When Co₂WSi₂ (space group I4/mmm, no. 139) is calculated with LDA, the density of states within about 0.2 eV of the Fermi level is 0.740 states/eV per atom.
We ran vdW-DF3-opt1 on CoNiAs (space group F4̄3m, no. 216) and found that its density of states within about 0.2 eV of the Fermi level is 0.790 states/eV per atom and its mean Fermi velocity is 3.112 10⁵ m/s.
We ran optB88-vdW on NbSn₂S₃Se₃ (space group R3, no. 146) and found that its density of states within about 0.2 eV of the Fermi level is 0.239 states/eV per atom.
When LaAu₂Li₂ (space group I4/mmm, no. 139) (+1.6% (001) biaxial strain) is calculated with HSE, the density of states within about 0.2 eV of the Fermi level is 0.457 states/eV per atom.
We ran r²SCAN on LaAuSeTe (space group R-3m) (on the lattice of LaAgSeTe) and found that its density of states within about 0.2 eV of the Fermi level is 0.031 states/eV per atom.
We ran rSCAN on HfIrGe (space group P6̄m2, no. 187) and found that its density of states within about 0.2 eV of the Fermi level is 0.612 states/eV per atom and its mean Fermi velocity is 4.362 10⁵ m/s.
When Mo (space group Im3̄m, no. 229) (-0.8% (110) biaxial strain) is calculated with GGA-PBEsol, the density of states within about 0.2 eV of the Fermi level is 0.626 states/eV per atom, the mean Fermi velocity is 8.021 10⁵ m/s, the Drude plasma energy (mean over directions) is 8.917 eV, the resistivity times mean free path, ρλ (mean over directions) is 5.804 10⁻¹⁶ Ω m², the energy relative to the unstrained cell is 3.107 meV/atom and the mean in-plane stress, positive in tension is -4.077 GPa. In experiments on Mo (Im-3m), the product of resistivity and mean free path is 7.7 10⁻¹⁶ Ω m² (film, 295 K, by Fuchs' model, Fuchs-Sondheimer fit of resistivity against thickness). In experiments on unstrained Mo (Im-3m), the plasma energy is 7.46 eV (Drude fit by eye to infrared optical constants).
When WMoP2Sb2 (space group Cm) is calculated with LDA, the density of states within about 0.2 eV of the Fermi level is 0.228 states/eV per atom.
When Hf₂V (space group C2/m, no. 12) is calculated with r²SCAN, the density of states within about 0.2 eV of the Fermi level is 1.070 states/eV per atom.
When LaAg₃Si (space group I4mm, no. 107) is calculated with rev-vdW-DF2, the density of states within about 0.2 eV of the Fermi level is 0.592 states/eV per atom.
We ran r²SCAN on Hf3TiC4 (space group P4/mmm) and found that its density of states within about 0.2 eV of the Fermi level is 0.129 states/eV per atom.
We ran HSEsol on La₂IrNi (space group R3m, no. 160) and found that its density of states within about 0.2 eV of the Fermi level is 0.734 states/eV per atom.
We ran AM05 on V2AlN (space group P63/mmc) and found that its density of states within about 0.2 eV of the Fermi level is 0.665 states/eV per atom.
We ran r²SCAN on Hf₅ZrSn₂Ge (space group Amm2, no. 38) (-2.4% uniaxial deformation along [010]) and found that its density of states within about 0.2 eV of the Fermi level is 0.356 states/eV per atom, its energy relative to the unstrained cell is 6.861 meV/atom and its uniaxial stress, positive in tension is -4.265 GPa.
We ran PBEsol+SOC on TiRhCoCu (space group F4̄3m, no. 216) and found that its density of states within about 0.2 eV of the Fermi level is 1.108 states/eV per atom, its largest spin moment on one atom is 0.566 μB and its largest orbital moment on one atom, in size is 0.048 μB.
We ran HSE on Dy2Ni2Te (space group P-6m2) and found that its density of states within about 0.2 eV of the Fermi level is 0.328 states/eV per atom, its spin polarisation near the Fermi level is 40.81 % and its largest spin moment on one atom is 5.077 μB.
When LaAu₂AgGa₂ (space group P3̄m1, no. 164) is calculated with TM, the density of states within about 0.2 eV of the Fermi level is 0.553 states/eV per atom.
When a (010)-cut slab of CaPtGa₂ (about 10 Å thick, with strontium in place of the outermost calcium) is calculated with HISS, the density of states within about 0.2 eV of the Fermi level is 0.345 states/eV per atom.
We ran r2SCAN+D3(BJ)+SOC on PdPtAgGa (space group I4/mmm, no. 139) (+1% (001) biaxial strain) and found that its density of states within about 0.2 eV of the Fermi level is 0.272 states/eV per atom, its energy relative to the unstrained cell is 1.563 meV/atom and its mean in-plane stress, positive in tension is 1.553 GPa.
We ran GGA-PBEsol on V₅Cr (space group P4/mmm, no. 123) and found that its density of states within about 0.2 eV of the Fermi level is 1.484 states/eV per atom.
We ran SCAN on Fe₃C (space group P6₃22, no. 182) and found that its density of states within about 0.2 eV of the Fermi level is 0.513 states/eV per atom, its spin polarisation near the Fermi level is -25.02 % and its largest spin moment on one atom is 2.331 μB.
We ran GGA-PBEsol on UAgSb₂ (space group P4/nmm, no. 129) and found that its density of states within about 0.2 eV of the Fermi level is 1.890 states/eV per atom, its spin polarisation near the Fermi level is 88.36 %, its shear modulus (Hill average) is 41.85 GPa, its Young's modulus (Hill average) is 108.3 GPa, its elastic constant C11 is 134.7 GPa and its elastic constant C12 is 87.73 GPa.
When TaZrMo2P4 (space group Pmm2) (on the lattice of TaNbMo2P4) is calculated with LDA, the density of states within about 0.2 eV of the Fermi level is 0.328 states/eV per atom.
We ran r²SCAN on Ta₃VAu₂ (space group P1, no. 1) and found that its density of states within about 0.2 eV of the Fermi level is 0.680 states/eV per atom.
When CoSi (space group Pnma) (+2.4% biaxial strain in the (001) plane, other dimensions held) is calculated with SG4, the density of states within about 0.2 eV of the Fermi level is 0.701 states/eV per atom, the energy relative to the unstrained cell is 18.54 meV/atom and the mean in-plane stress, positive in tension is 10.47 GPa.
We ran LDA on WGe₂ (space group Fddd, no. 70) and found that its density of states within about 0.2 eV of the Fermi level is 0.462 states/eV per atom.
We ran GGA-PBEsol on Mn₂Co₃In (space group Cmmm, no. 65) (fixed Mn₂Co₃Al cell) and found that its density of states within about 0.2 eV of the Fermi level is 0.492 states/eV per atom, its spin polarisation near the Fermi level is 82.22 % and its largest spin moment on one atom is 2.614 μB.
When NiAl₃ (space group C2/m, no. 12) (-1% uniaxial deformation along [100]) is calculated with HSE (remark: doubtful: it relaxed to a cell whose proportions differ from the given one's by over 8%), the density of states within about 0.2 eV of the Fermi level is 0.267 states/eV per atom, the mean Fermi velocity is 9.864 10⁵ m/s, the energy relative to the unstrained cell is 1.001 meV/atom and the uniaxial stress, positive in tension is -2.263 GPa.
We ran r2SCAN-L on ZrPdAuIn (space group F4̄3m, no. 216) and found that its density of states within about 0.2 eV of the Fermi level is 0.449 states/eV per atom and its mean Fermi velocity is 5.721 10⁵ m/s.
We ran LDA on CaMgCoGa₂ (space group P4/mmm, no. 123) and found that its density of states within about 0.2 eV of the Fermi level is 0.757 states/eV per atom.
When the (001) facet of IrB (space group Pnma, no. 62) (8.1 Å thick film) is calculated with GGA-PBEsol, the density of states within about 0.2 eV of the Fermi level is 0.370 states/eV per atom.
When Ru2AgCu5 (space group P3m1) (+3% uniaxial strain along [0001], other dimensions held) is calculated with MS-B86bl, the density of states within about 0.2 eV of the Fermi level is 0.763 states/eV per atom, the energy relative to the unstrained cell is 6.795 meV/atom and the uniaxial stress, positive in tension is 7.563 GPa.